Computed values

[r2SCAN] NbON in Fdd2: r2SCAN gap without the coupling = 1.44 eV [experimental value: NbON (P21/c): band gap = 2.1 eV (film)]
[r²SCAN+rVV10] VTe5 in Cmcm: states at the Fermi level = 0.12 per eV per atom
[r²SCAN+U+rVV10 shifted to the HSE06 gap] NiZrBr6 in P-31m: onset of direct absorption at 1 per μm = 3.65 eV, theoretical onset above band gap = 0.24 eV, onset of direct absorption at 10 per μm = 4.11 eV, direct absorption at 589 nm = 0.00 per μm, efficiency of an ideal solar cell 0.5 μm thick by direct absorption = 0.7 %
[r2SCAN] V3Cr2Mn in P4/mmm: states at the Fermi level = 0.71 per eV per atom
[r²SCAN+rVV10] trigonal SiO2(10-10)/hexagonal GaN(10-10) stack: shortest distance across = 1.78 Å
[r²SCAN+rVV10] Ra3Hf2Se7 in I4/mmm: mean Bader charge (Ra) = 1.54 e, mean Bader charge (Hf) = 2.11 e, mean Bader charge (Se) = -1.26 e
[HSE06 + SOC] In0.75Al0.25Sb/In0.75Ga0.25Sb on In0.75Ga0.25Sb(001): electron barrier from the first layer into the second = -0.354 eV, hole barrier from the first layer into the second = -0.102 eV, theoretical first layer's gap = 0.533 eV, theoretical second layer's gap = 0.077 eV
[r²SCAN+rVV10] amorphous As19Te8S73 (at.%) (remark: a learned potential made the glass): electronic dielectric constant = 6.36, static dielectric constant = 8.93
[r²SCAN + SOC] Er2Mo2C3 in C2/m, conduction-band electrons (remark: The undoped crystal's own electrons and holes change the coefficient by 10 μV/K or more up to 10²⁰ per cm³ at 300 K, up to 10²¹ at 600 K and up to 10²¹ at 900 K, and the second set's often at heavier doping and lower temperature too. Those values hang on the overlap, and on giving electrons and holes the same relaxation time. r2SCAN can close a real gap): Seebeck coefficient at 300 K (doping 1e+18 per cm³) = -10 μV/K, Seebeck coefficient at 300 K (doping 1e+19 per cm³) = -10 μV/K, Seebeck coefficient at 300 K (doping 1e+20 per cm³) = -11 μV/K, Seebeck coefficient at 300 K (doping 1e+21 per cm³) = -12 μV/K
[HSE06] La2GeTe in R3m: theoretical least direct gap = 0.26 eV, theoretical band gap with spin-orbit coupling = 0.22 eV, theoretical least direct gap with spin-orbit coupling = 0.25 eV
[r²SCAN+rVV10] Cs6Au2HCl3 in C2/m: electron mass (normal to the ab plane) = 0.50 m_e, electron mass (along a) = 0.52 m_e, electron mass (along b) = 0.52 m_e
[PBEsol] AuCuBrI in P3m1 (remark: without LO-TO splitting): highest zone-center phonon = 178 cm-1